MgBeS2 (P-4m2) was studied in r2SCAN, where its energy separation ΔE to the next valence band equals 0.00 eV.
Within r2SCAN, TbNiGa4 (Cmcm) is found to have a B_0 of 99 GPa.
Within PBEsol, MgHg2Zn3S6 (P3m1) (remark: without LO-TO splitting) is found to have a highest optical phonon frequency at Γ of 381 cm^-1.
Ti6Ni5Ir (C2/m) was studied in r2SCAN, where its magnetic moment per atom equals 0.00 μB per atom.
FrGaH4 (P4_2/nmc) was studied in r2SCAN, where its electron effective mass equals 0.49 mₑ.
Within r2SCAN, Ta4Nb4V (I4/mmm) is found to have a B_0 of 179 GPa.
Within rev-vdW-DF2, ordered SnS1.5Te0.5 (P3m1) (+1.5% uniaxial strain parallel to [1-100]) is found to have a mean strain normal to the load axis of -0.541 %.
AgRe2O8 (P-1) was studied in r²SCAN+rVV10, where its Weiss temperature θ_W equals 17 K.
Within r2SCAN, Sc2MgIr4In (P4/mmm) is found to have an interband contribution to ε_2 at 3 eV of 10 and an interband contribution to ε_2 at 5 eV of 13.
Within r2SCAN, Sr2GaSn3 (Pmm2) is found to have an atomic volume of 31.4 Å^3/atom.
Within PET-OMat-S (machine-learned potential), Sr2Rh2GeSi (P4mm) is found to have a frequency of the lowest Γ-point optical mode (negative values denote imaginary frequencies) of 94.74 cm^-1.
Within r2SCAN, ZrPd9Bi2 (P4/mmm) is found to have a density of states at the Fermi level of 0.63 per eV per atom.
Within HSE06, antisite germanium on the magnesium sublattice (Ge(Mg)) in MgGeAs2 (I-42d) is found to have a (+2/+1) level relative to the valence band maximum of 0.87 eV, a (+2/+1) level's depth below the conduction band minimum of 0.66 eV, a (+1/0) level relative to the valence band maximum of 1.07 eV and a donor ionization energy (+1/0) of 0.45 eV.
Within r2SCAN, KEuPO4 (Pnma) is found to have a ratio of bulk modulus to shear modulus of 2.28, a longitudinal wave velocity of 4.79 km/s, a S-wave velocity V_S of 2.52 km/s, a mean sound velocity v_m of 2.82 km/s, a T_D of 348 K and a κ_ph,min of 0.94 W m-1 K-1.
Within r2SCAN, La3IrGa3Si2 (P-62m) is found to have a real part of the relative permittivity at 633 nm of 12 and an imaginary dielectric function ε_2(633 nm) of 24.
Within r2SCAN, CaPt3Cu2 (P6/mmm) is found to have a ΔE_f of -0.56 eV atom⁻¹.
CuAu3Al (C2/m) was studied in r2SCAN, where its ΔE_f equals -0.19 eV atom⁻¹.
Within r2SCAN, Cm3Si2S8I (C2/c) is found to have a ΔE_f of -1.59 eV atom⁻¹.
Within PET-OMat-S (machine-learned potential), Na2InBiI6 (R3) is found to have a B_0 of 12 GPa.
Hole carriers in Rb2PtH4 (P4_2/mnm) was studied in r²SCAN with spin–orbit coupling (remark: The holes are so heavy that they may hop rather than move in bands, which the calculation assumes), where its thermoelectric power at 600 K and a carrier density of 1e+18 cm⁻³ equals 846 μV K⁻¹, its thermoelectric power at 600 K and a carrier density of 1e+19 cm⁻³ equals 647 μV K⁻¹, its thermoelectric power at 600 K and a carrier density of 1e+20 cm⁻³ equals 448 μV K⁻¹ and its thermoelectric power at 600 K and a carrier density of 1e+21 cm⁻³ equals 246 μV K⁻¹.
Within r2SCAN, B2 FeSi is found to have a cell parameter a of 2.727 angstrom, a density ρ of 6.873 g/cm^3, an average nearest-neighbor distance of 2.362 angstrom and an avg. distance from Si to its 8 NNs of 2.362 angstrom. Measurements on FeSi (FeSi type, P213) find a density of 6.171 g/cm³ (X-ray). Measurements on FeSi (Pm-3m) find a = 2.77 Å (film, X-ray diffraction).
Sr0.5Ca0.5HfO3/SrHfO3 on BaTiO3(001) was studied in a dielectric-dependent hybrid with spin–orbit coupling, where its barrier height for holes going from Sr0.5Ca0.5HfO3 to SrHfO3 equals 0.020 eV, its theoretical energy gap of Sr0.5Ca0.5HfO3 equals 6.445 eV and its theoretical energy gap of SrHfO3 equals 6.316 eV.
Within r2SCAN, FeRh2Te4 (P-1) is found to have a mean density of states in a window of roughly ±0.4 eV centred on E_F of 0.476 states/eV per atom and a maximum site-projected spin moment of 3.100 μB.
C6H9BBr3P (P2_1/c) was studied in r²SCAN+rVV10, where its centroid of the occupied Br 4p PDOS (E_VBM = 0) equals -1.33 eV.